Calculated properties

When AlNi (Cmmm) is calculated with SevenNet-0 (machine-learned potential), the volume per atom is 14.0 A^3/atom. In the lab, AlNi (Pm-3m) shows a volume of 11.96 Å³/atom (diffraction).
We ran r²SCAN with HSE06 band edges on N on O's site in Sr4Bi2O9 (P21/c) (site 4e at 0.23 0.54 0.47) and found that its (3+/2+) level relative to the valence band maximum is 0.98 eV, its (3+/2+) level's depth below the conduction band minimum is 1.38 eV, its (2+/1-) level relative to the valence band maximum is 2.19 eV and its (2+/1-) level's depth below the conduction band minimum is 0.17 eV.
We ran r²SCAN+D3(BJ) on Y₂In₂Se₃S₃ (Cm) and found that its calculated energy gap is 1.14 eV.
When LiGaBr₄ (lithium tetrabromogallate) (P2₁/c) is calculated with r²SCAN with spin–orbit coupling, the spin splitting of the valence band is 0.00 meV, the linear-in-k valence-band spin-splitting parameter is 0.00 eV Å, the conduction-band spin splitting is 0.00 meV and the spin-splitting strength α in the conduction band is 0.00 eV Å.
We ran DFT-r2SCAN on HfTi₃Bi₂As₂ (P3m1) and found that its compression modulus is 106 GPa.
When Li₄UO₅ (I4/m) is calculated with DFT-r2SCAN, the U 6d orbital occupancy per atom is 1.8, the centre of gravity of the occupied U 6d states with respect to the top of the valence band is -3.43 eV, the U 5f orbital occupancy per atom is 2.5, the centre of gravity of the occupied U 5f states with respect to the top of the valence band is -1.83 eV, the O 2p orbital occupancy per atom is 4.8 and the centre of gravity of the occupied O 2p states with respect to the top of the valence band is -2.10 eV.
We ran DFT-r2SCAN on a (410) slab of TiSnO₄ (Pbca) and found that its surface energy per unit area is 1.20 J/m².
When TiTaMnFe (F-43m) is calculated with DFT-r2SCAN, the dNN(Ta–Mn) is 2.59 Å, the dNN(Ti–Fe) is 2.59 Å and the dNN(Ti–Mn) is 2.59 Å.
We ran r²SCAN+U on KMn₅(SeO₃)₆ (C2/c) and found that its net spin moment is 0.00 μB per atom.
When Ca₅SnTe₆ (C2/m) is calculated with r²SCAN+rVV10, the G is 26.4 GPa, the E-modulus is 65.7 GPa, the Poisson's ratio σ is 0.24, the density is 4.67 g/cm^3, the B is 42.3 GPa and the universal anisotropy index (5G_V/GR + KV/KR − 6) is 0.95.
When ordered YGa₁.₅Al₁.₅ (Pmmm) is calculated with MACE-MPA-0 (machine-learned potential) (remark: without LO-TO splitting), the highest Γ-point phonon frequency is 259 cm^-1.
We ran HSE06 with spin–orbit coupling on electrons in Zr3N4 (Fd-3m) and found that its thermopower at room temperature for a doping level of 1e+18 cm⁻³ is -424 uV/K, its thermopower at room temperature for a doping level of 1e+19 cm⁻³ is -231 uV/K and its thermopower at room temperature for a doping level of 1e+20 cm⁻³ is -82 uV/K.